Computed values

Formula; Space group; Case; Functional; Remark; Result; measured
As2CaNi2O8; #148; -; r²SCAN+U; -; "electron density of states mass 0.40 m_e; effective density of conduction states at 300 K 6.4e+18 per cm³; distance to the next conduction band of its spin 0.54 eV; hole mass 8.4 m_e; hole density of states mass 9.5 m_e; effective density of valence states at 300 K 7.3e+20 per cm³"; -
Be12Mn; #139; -; r2SCAN; -; "mean Bader basin volume (Mn) 12.8 Å³; mean Bader basin volume (Be) 3.7 Å³"; -
BaBiSnZn2; #129; -; r²SCAN+rVV10; metallic, and in good metals electrons carry most of the heat; "bulk over shear modulus 1.92; longitudinal sound speed 3.41 km/s; transverse sound speed 1.89 km/s; mean sound speed 2.11 km/s; Debye temperature 210 K; minimum lattice thermal conductivity 0.45 W/(m K)"; -
At2Pb; #186; -; HSE06; -; calculated smallest direct gap 2.114 eV; -
chalcopyrite AgAlSe2; -; holes; HSE06 + spin-orbit coupling; -; highest power factor over relaxation time (with a coefficient of at least 100 microvolt per K, 300 K) 17 ×10¹⁰ W/(m K² s); -
CaHfO6Y2; #146; -; r2SCAN; signs depend on the cell's orientation; "ions' part of the Pockels coefficient (r13) -1.00 pm/V; ions' part of the Pockels coefficient (r11) -0.86 pm/V; ions' part of the Pockels coefficient (r33) -0.71 pm/V; ions' part of the Pockels coefficient (r51) -0.32 pm/V; ions' part of the Pockels coefficient (r22) -0.15 pm/V; ions' part of the Pockels coefficient (r41) -0.07 pm/V"; -
Ba3LaO9Ru2; #194; substitutional Rh on the Ru site, 1 out of 4; r²SCANh; doubtful; calculated widest gap near the Fermi level 0.477 eV; -
O3Rb(010) surface; #14; outermost layer O, subsurface O and Rb2O2, from the bulk band edges; r2SCAN; -; surface electron affinity 3.65 eV; -
C10H10AuClN2S2; #15; -; r²SCAN+rVV10; -; "energy above hull 188 meV/atom; cohesive energy 4.75 eV/atom; density 2.46 g/cm³; formation energy with spin-orbit coupling -0.086 eV/atom"; -
AgCaRh; #74; -; r2SCAN; -; "elastic constant (C44) 49.5 GPa; elastic constant (C55) 52.5 GPa; elastic constant (C66) 31.0 GPa"; -
B2BaIr2; #139; -; r2SCAN; -; "elastic constant (C11) 300 GPa; elastic constant (C12) 104 GPa; elastic constant (C13) 35.7 GPa; elastic constant (C33) 137 GPa; elastic constant (C44) 32.3 GPa; elastic constant (C66) 148 GPa"; -
CrO6ScSr3; #167; substitutional Cl on the O site, 1 out of 24; HSE06; not the ground state; substitution energy 4.35 eV; -
Ge/Si0.53125Ge0.40625Sn0.0625 heterojunction grown on Si0.25Ge0.75(001); -; -; HSE06 + spin-orbit coupling; -; "hole barrier from the first layer into the second 0.400 eV; calculated first layer's gap 0.704 eV; calculated second layer's gap 0.873 eV"; -
Br3FeRb; #15; -; r²SCAN+U+rVV10; -; "field gradient Vzz (Rb) 1.37 ×10²¹ V/m²; field gradient's asymmetry (Rb) 0.58; quadrupole coupling size (Rb) 4.41 MHz; highest NQR line (Rb) 2.33 MHz; field gradient Vzz (Fe) 18.3 ×10²¹ V/m²; field gradient's asymmetry (Fe) 0.23"; -
In2SeS2; I41md; -; r²SCAN and r²SCAN+rVV10; signs depend on the cell's orientation; "Pockels coefficient (r33) -2.44 pm/V; Pockels coefficient (r51) -1.00 pm/V; Pockels coefficient (r13) 0.17 pm/V"; -
CuLiO; #139; -; Boltzmann equation in r²SCAN; -; "share of the lattice thermal conductivity that is tunnelling between modes at 300 K by the Boltzmann equation in r2SCAN 3.79 %; ratio of the best direction's lattice thermal conductivity to the worst's at 300 K by the Boltzmann equation in r2SCAN 1.28; lattice thermal conductivity in its worst direction at 300 K by the Boltzmann equation in r2SCAN 6.59 W/(m K); mean width of the phonons, as a share of their frequency, at 300 K by the Boltzmann equation in r2SCAN 2.28 %; mean lattice thermal conductivity in r2SCAN at 300 K 7.83 W/(m K)"; -
C10H8CdN6S2; #64; -; r²SCAN+rVV10; -; "hole mass (along c) 2.0 m_e; hole mass (along b) 7.9 m_e; hole mass (along a) 37 m_e"; -
Al4Cu3La2Pt; #115; substitutional Tl on the Al site (site 2 of 3), 1 out of 16; r2SCAN; -; substitution energy 0.75 eV; -
hexagonal Co(0001) grown on V6C5(0001); -; -; r²SCAN+rVV10; -; "work of separation 5.03 J/m²; shortest distance across 1.90 Å; contact potential -0.576 eV"; -
AlN(10-10) grown on NiSi(011); -; -; r²SCAN+rVV10; this method missed its lab check; "static permittivity of the film's bulk crystal along the normal 7.74; electronic permittivity of the film's bulk crystal along the normal 4.19"; -
NbO4Sb; #8; -; r²SCAN + spin-orbit coupling; -; r2SCAN gap with the coupling 2.74 eV; NbO4Sb (Pna21): band gap 3.1 eV (powder, diffuse reflectance)
AlGa2NP2; #119; -1.5% [001] uniaxial strain; r2SCAN; -; "lowest optical phonon at the zone centre (negative if imaginary) 114.3 cm⁻¹; mean lattice thermal conductivity at 300 K 27.59 W/(m K); lattice thermal conductivity across the c axis at 300 K 30.61 W/(m K); mean lattice thermal conductivity at 300 K with a single isotope of each element 28.26 W/(m K)"; -
Mo6TaW; #123; -; r2SCAN; -; "mean Bader charge (Ta) 0.60 e; mean Bader charge (W) -0.20 e; mean Bader charge (Mo) -0.07 e"; -
GeS2; #122; substitutional Co on the Ge site; r²SCAN with HSE06 band edges; -; "zero phonon line (electron capture at charge 0) 2.36 eV; relaxation energy (electron capture at charge 0) 0.41 eV; mean phonon energy (electron capture at charge 0) 40 meV; lower bound on the Huang Rhys factor (electron capture at charge 0) 10.2; classical barrier to nonradiative capture (electron capture at charge 0) 2.33 eV; emission peak if radiative (electron capture at charge 0) 1.95 eV"; -
HfNi2P2; #164; -; r2SCAN; -; "states at the Fermi level per eV per atom of its element (Hf 5d) 0.47; states at the Fermi level per eV per atom of its element (Ni 3d) 0.62; states at the Fermi level per eV per atom of its element (P 3p) 0.32"; -
AlGaN7Sc5; #160; -1.5% biaxial strain parallel to (0001); PBEsol; doubtful: the gap is so narrow that the bands may be crossed or inverted; calculated smallest direct gap 0.812 eV; -
Cd4CsP3; #123; at T = 300 K; r²SCAN+rVV10; -; "lattice thermal conductivity (a) 1.8 W/(m K); lattice thermal conductivity (b) 1.8 W/(m K); lattice thermal conductivity (c) 0.64 W/(m K)"; -
Cu2HgS3SiTe; #8; -; r2SCAN; -; formation energy -0.38 eV/atom; -
TaSn3S5TeSe2; Pm; -; LDA; -; density of states within about 0.4 eV of the Fermi level 0.233 states/eV per atom; -
WZnGa2; I-4m2; -; PBEsol; -; formation energy 0.02 eV/atom; -
C4H5NO2S2; #19; -; r²SCAN+rVV10 shifted to the HSE06 gap; -; "onset of direct absorption at 1 per μm 4.15 eV; calculated onset above band gap 0.17 eV; onset of direct absorption at 10 per μm 4.30 eV; direct absorption at 589 nm 0.00 per μm; efficiency of an ideal solar cell 0.5 μm thick by direct absorption 0.0 %"; -
B2CaO6Ra2; #12; -; r2SCAN; -; "electrons per atom (filled shells, B 2p) 1.1; band centre from the valence band top (filled shells, B 2p) -3.80 eV; electrons per atom (filled shells, O 2p) 5.2; band centre from the valence band top (filled shells, O 2p) -2.17 eV"; -